First-principles data

According to DFT-HSE06, CoMoSe4 (P2/c) has an average volume per atom of 18.2 Å^3/atom.
According to DFT-PBEsol, InTaO4 (C2) has an average volume per atom of 12.1 Å^3/atom. Experiment gives InTaO4 (P2/c) a volume of 11.98 Å³/atom (diffraction).
According to SevenNet-l3i5 (machine-learned potential), Mn2As3P5 (P1) has an average volume per atom of 16.2 Å^3/atom.
At the r2SCAN+rVV10 level, Rb3LiNp3Se8 (R-3m) shows an average volume per atom of 31.8 Å^3/atom.
At the DFT-r2SCAN level, anti-ThCr2Si2-type La2BiO2 shows an average volume per atom of 23.8 Å^3/atom.
According to SG4, RuB (ruthenium monoboride) (P-6m2) has an average volume per atom of 9.9 Å^3/atom.
According to rVV10, TiS2 (titanium disulfide) (R3m) has an average volume per atom of 19.6 Å^3/atom. When TiS2 (C2/m) is measured, the volume is 39.12 Å³/atom (diffraction).
At the DFT-HSE06 level, Ti3Si5C8 (P3m1) (-1% biaxial strain in the (11-20) plane) shows an average volume per atom of 11.1 Å^3/atom.
At the DFT-r2SCAN level, AgGaGeS4 (AGGS) (P1) shows an average volume per atom of 23.0 Å^3/atom.
According to DFT-r2SCAN, WV4Al (F-43m) has an average volume per atom of 14.0 Å^3/atom.
At the PET-OMat-S (machine-learned potential) level, ScAl2N3 (I-4m2) shows an average volume per atom of 11.9 Å^3/atom.
At the PET-OMAD-S (machine-learned potential) level, Ag2HgZrSTe3 (Cm) shows an average volume per atom of 30.1 Å^3/atom.